Task: estimate the r2SCAN + spin-orbit coupling result for Sr4Bi2O in P21/m (remark: The undoped crystal's own electrons and holes change the coefficient by 10 μV/K or more up to 10¹⁹ per cm³ at 600 K and up to 10²⁰ at 900 K, and the second set's often at heavier doping and lower temperature too. Those values, of which some even have their sign reversed, hang on the gap, and on giving electrons and holes the same relaxation time. r2SCAN usually makes a gap too narrow. HSE06 gives these bands a gap of 0.14 eV).
Answer: undoped conductivity over relaxation time (300 K) 0.019 ×10¹⁸ per Ω m s, undoped conductivity over relaxation time (600 K) 0.30 ×10¹⁸ per Ω m s and undoped conductivity over relaxation time (900 K) 0.97 ×10¹⁸ per Ω m s

Task: estimate the r2SCAN result for TiAu4 in I4/m.
Answer: rms displacement at 298 K (Ti, c) 0.077 Å, rms displacement at 298 K (Ti, perpendicular to c) 0.081 Å, rms displacement at 298 K (Au, c) 0.083 Å and rms displacement at 298 K (Au, perpendicular to c) 0.085 Å

Q: What does PBEsol+DMFT give for ZnMoN2 in P63mc?
A: The largest lasting moment of a d shell in the paramagnet is 0.000 μB and the largest instantaneous moment of a d shell is 1.658 μB.

Q: What does r2SCAN+U+rVV10 give for CsKNi2Cl8 in R-3?
A: The distance to the next valence band of its spin is 0.00 eV.

Q: What does r2SCAN+rVV10 give for amorphous HfO2–ZrO2–Ta2O5–Nb2O5 (46.9 mol% HfO2, 29.6 mol% ZrO2, 13 mol% Ta2O5, 10.5 mol% Nb2O5) (remark: a learned potential made the glass)?
A: The density is 7.34 g/cm³.

Q: What does r2SCAN+rVV10 give for a (10-17)-oriented Th2CSe surface in R-3m?
A: The surface energy is 1.45 J/m2.

Task: estimate the r2SCAN+D3(BJ)-ATM result for BeCd3S4 in P-43m (+1% isotropic strain within the (001) plane).
Answer: volume 22.0 Å³/atom

Task: estimate the r2SCAN+U result for LiCuVO4 in Imma.
Answer: calculated least direct gap 1.09 eV
Measurements on it find an optical gap of 2.15 eV (single crystal, along b, ellipsometry on cooling).

Q: What does r2SCAN give for MnSc2UHfN5 in Cm?
A: The formation energy is -1.68 eV/atom.

Q: What does HSE06 give for a Mg dopant on a Ti site (MgTi) in anatase TiO2?
A: The net spin moment (charge 0) is 0 μB and the net spin moment (charge -2) is 0 μB.

Q: What does r2SCAN+rVV10 give for Sb8S3 in R-3m?
A: The absorption of a small sphere in water (400 to 700 nm) is 8.1 μm²/μm³ and the absorption of a small sphere in water (700 to 1350 nm) is 2.6 μm²/μm³.

Task: estimate the r2SCAN result for MnFeCo6 in Amm2.
Answer: shear modulus 107 GPa and Young's modulus 270 GPa

Q: What does r2SCAN with HSE06 band edges give for Zr on Sc's site in Cu2ScInO4 in P-3m1 (in the growth that favours it most) (remark: further charges may be stable)?
A: The formation energy with Fermi level at valence band top (charge 0) is 1.73 eV.

Task: estimate the r2SCAN result for MnCo2Pt in P-6m2.
Answer: formation energy 0.00 eV/atom

Task: estimate the r2SCAN result for TiTaCo2Ge2 in P4mm (remark: without LO-TO splitting).
Answer: highest zone-center phonon 321 cm-1

Task: estimate the r2SCAN result for Sc2PuS4 in Cmcm.
Answer: field gradient Vzz (Sc) -1.40 ×10²¹ V/m², field gradient's asymmetry (Sc) 0.16, quadrupole coupling size (Sc) 7.44 MHz and highest NQR line (Sc) 1.59 MHz

Q: What does r2SCAN give for Mg8Ru in I4/mmm?
A: The interband ε2 (0.5 eV) is 83, the interband ε2 (0.75 eV) is 60, the interband ε2 (1 eV) is 40, the interband ε2 (1.25 eV) is 33, the interband ε2 (1.5 eV) is 38 and the interband ε2 (2 eV) is 31.

Q: What does r2SCAN+rVV10 give for Li6CdBi5 in P2/m?
A: The formation energy is -0.39 eV/atom.

Q: What does r2SCAN give for Th3Co3Sb4 in I-43d?
A: The magnetisation is 0.16 T and the spin polarisation at Fermi level is -100 %.

Task: estimate the r2SCAN result for KGdO2 in R-3m.
Answer: nearest neighbours (Gd–O) 2.34 Å and nearest neighbours (K–O) 2.80 Å

Task: estimate the r2SCAN+rVV10 result for C16H13FO3S in P-1.
Answer: energy above hull 232 meV/atom, cohesive energy 5.10 eV/atom and density 1.54 g/cm³

Q: What does r2SCAN with HSE06 band edges give for Ga on Y's site in Y3Ga5O12 in Ia-3d (remark: further charges may be stable)?
A: The emission width at 300 K (electron capture at charge +1) is 0.66 eV.

Q: What does r2SCAN give for Rh2Sn in Pnma (remark: without LO-TO splitting)?
A: The highest zone-center phonon is 230 cm-1.

Task: estimate the r2SCAN result for Cd3GeO5 in P4/nmm.
Answer: volume 13.6 Å³/atom

Q: What does WC give for Ba2N2Te in C2/m?
A: The density of states within about 0.2 eV of the Fermi level is 0.468 states/eV per atom.

Task: estimate the r2SCAN+rVV10 result for michenerite (BiPdTe).
Answer: permittivity at 633 nm (ε1) 1.4 and permittivity at 633 nm (ε2) 22

Q: What does HSE06 give for ludwigite-type MgFe2O2(BO3)?
A: The sizes of the largest moments within atomic spheres (Fe) is 4.00 μB.

Q: What does LDA give for RbMgH2F in P4/mmm?
A: The volume is 12.7 Å³/atom.

Q: What does r2SCAN + spin-orbit coupling give for conduction-band electrons in SmCuPb in P63mc (remark: The undoped crystal's own electrons and holes change the coefficient by 10 μV/K or more up to 10²¹ per cm³ at 300 K, up to 10²¹ at 600 K and up to 10²¹ at 900 K, and the second set's often at heavier doping and lower temperature too. Those values hang on the overlap, and on giving electrons and holes the same relaxation time. r2SCAN can close a real gap. In the DFT code and without spin-orbit coupling, HSE06 gives these bands no gap)?
A: The Seebeck coefficient at 900 K (doping 1e+18 per cm³) is -36 μV/K, the Seebeck coefficient at 900 K (doping 1e+19 per cm³) is -36 μV/K, the Seebeck coefficient at 900 K (doping 1e+20 per cm³) is -39 μV/K and the Seebeck coefficient at 900 K (doping 1e+21 per cm³) is -50 μV/K.

Q: What does r2SCAN+rVV10 shifted to the HSE06 gap give for C4H8F4MoN2O4Zn in P3121?
A: The onset of direct absorption at 1 per μm is 4.74 eV, the calculated onset above band gap is 0.38 eV, the onset of direct absorption at 10 per μm is 5.44 eV, the direct absorption at 589 nm is 0.00 per μm and the efficiency of an ideal solar cell 0.5 μm thick by direct absorption is 0.0 %.

Task: estimate the r2SCAN+rVV10 result for Ag3AuTe2 in Ibam.
Answer: resistivity times mean free path along worst axis 291 ×10⁻¹⁶ Ω m²

Task: estimate the r2SCAN result for TiCoPt6 in P4/mmm.
Answer: electrons per atom (filled shells, Ti 3d) 2.8, band centre from the Fermi level (filled shells, Ti 3d) -3.00 eV, electrons per atom (filled shells, Co 3d) 7.5, band centre from the Fermi level (filled shells, Co 3d) -2.83 eV, electrons per atom (filled shells, Pt 5d) 8.9 and band centre from the Fermi level (filled shells, Pt 5d) -3.70 eV